First-principles data

revPBE+D3(BJ) run on magnesium germanium nitride (MgGeN2) (space group P3m1, no. 156), (11-20) surface plane, 6.4 Å thick film finished: calculated electronic band gap = 1.21 eV; vs observed: MgGeN2 (Pna21): band gap 4.28 eV (film, optical transmittance)
r²SCAN+rVV10 run on Sn2OS (space group P4/nmm, no. 129) finished: conduction-band density of states effective mass = 0.41 m0, electron effective mass in the lightest direction = 0.28 m0, electron effective mass in the heaviest direction = 0.52 m0, interband spacing to the next-higher band at the electron band edge = 1.12 eV, hole DOS mass = 1.01 m0, hole effective mass in the lightest direction = 0.78 m0